Calculated properties

Q: What does r2SCAN meta-GGA give for Sc2HfGe2 (P4/mbm)?
A: The energy above hull (E_hull) is 96 meV per atom, the cohesive energy per atom is 5.21 eV atom⁻¹, the DOS at the Fermi level is 0.84 per eV per atom, the Sommerfeld constant without mass enhancement is 9.85 mJ/(mol K²), the calculated density is 6.98 g/cm^3 and the heat of formation with spin-orbit effects included is -0.773 eV atom⁻¹.

Task: estimate the r2SCAN meta-GGA result for PdNiAs (Pnma).
Answer: energy above hull (E_hull) 0.0 meV per atom, cohesive energy per atom 4.21 eV atom⁻¹, DOS at the Fermi level 0.57 per eV per atom, Sommerfeld constant without mass enhancement 4.02 mJ/(mol K²) and calculated density 9.43 g/cm^3
Experiment gives PdNiAs (majakite) a density of 10.42 g/cm³ (X-ray density).

Q: What does r2SCAN meta-GGA give for MgFe2RuC (P4/mmm)?
A: The energy above hull (E_hull) is 116 meV per atom, the cohesive energy per atom is 4.92 eV atom⁻¹, the DOS at the Fermi level is 0.32 per eV per atom, the Sommerfeld constant without mass enhancement is 3.70 mJ/(mol K²) and the calculated density is 6.75 g/cm^3.

Q: What does r2SCAN meta-GGA give for Al2ZnPdSc4 (R-3m)?
A: The energy above hull (E_hull) is 35 meV per atom, the cohesive energy per atom is 4.16 eV atom⁻¹, the DOS at the Fermi level is 0.47 per eV per atom, the Sommerfeld constant without mass enhancement is 8.88 mJ/(mol K²) and the calculated density is 4.45 g/cm^3.

Task: estimate the r²SCAN+rVV10 result for ZnNiCaBa (R3m).
Answer: energy above hull (E_hull) 60 meV per atom, cohesive energy per atom 2.87 eV atom⁻¹, DOS at the Fermi level 0.60 per eV per atom, Sommerfeld constant without mass enhancement 5.64 mJ/(mol K²) and calculated density 4.15 g/cm^3

Q: What does r2SCAN meta-GGA give for In3Nb4Ti2C3 (C2/c)?
A: The energy above hull (E_hull) is 2 meV per atom, the cohesive energy per atom is 6.06 eV atom⁻¹, the DOS at the Fermi level is 0.34 per eV per atom, the Sommerfeld constant without mass enhancement is 9.7 mJ/(mol K²) and the calculated density is 7.57 g/cm^3.

Q: What does r2SCAN meta-GGA give for RhPdCuSe4 (Imma)?
A: The energy above hull (E_hull) is 0.0 meV per atom, the cohesive energy per atom is 3.77 eV atom⁻¹, the DOS at the Fermi level is 0.32 per eV per atom, the Sommerfeld constant without mass enhancement is 5.18 mJ/(mol K²) and the calculated density is 6.98 g/cm^3.

Task: estimate the r2SCAN meta-GGA result for Ir4TaLa2Si3 (P-4m2).
Answer: energy above hull (E_hull) 13 meV per atom, cohesive energy per atom 6.85 eV atom⁻¹, DOS at the Fermi level 0.70 per eV per atom, Sommerfeld constant without mass enhancement 16.5 mJ/(mol K²), calculated density 11.92 g/cm^3 and heat of formation with spin-orbit effects included -1.017 eV atom⁻¹

Q: What does r2SCAN meta-GGA give for Y3IrZn3 (C2/m)?
A: The energy above hull (E_hull) is 76 meV per atom, the cohesive energy per atom is 3.93 eV atom⁻¹, the DOS at the Fermi level is 0.77 per eV per atom, the Sommerfeld constant without mass enhancement is 12.67 mJ/(mol K²), the calculated density is 7.13 g/cm^3 and the heat of formation with spin-orbit effects included is -0.515 eV atom⁻¹.

Q: What does r2SCAN meta-GGA give for FePt2 (I41/amd)?
A: The energy above hull (E_hull) is 4 meV per atom, the cohesive energy per atom is 5.65 eV atom⁻¹, the DOS at the Fermi level is 0.65 per eV per atom, the Sommerfeld constant without mass enhancement is 4.59 mJ/(mol K²), the calculated density is 17.09 g/cm^3 and the heat of formation with spin-orbit effects included is -0.289 eV atom⁻¹.

Q: What does r²SCAN+U+rVV10 give for Mn2AgTl3Cl9 (P-3m1)?
A: The energy above hull (E_hull) is 17 meV per atom, the DOS at the Fermi level is 0.13 per eV per atom, the Sommerfeld constant without mass enhancement is 4.7 mJ/(mol K²), the calculated density is 5.11 g/cm^3 and the heat of formation with spin-orbit effects included is -1.212 eV atom⁻¹.

Q: What does r2SCAN meta-GGA give for D019 Ga3Pu?
A: The energy above hull (E_hull) is 0.0 meV per atom, the cohesive energy per atom is 3.41 eV atom⁻¹, the DOS at the Fermi level is 0.67 per eV per atom, the Sommerfeld constant without mass enhancement is 6.32 mJ/(mol K²), the calculated density is 9.65 g/cm^3 and the heat of formation with spin-orbit effects included is -0.466 eV atom⁻¹.
In experiments on it, the Sommerfeld coefficient is 220 mJ/(mol K²) (by specific heat measurements) and the density is 9.48 g/cm³ (Ni3Sn type, X-ray).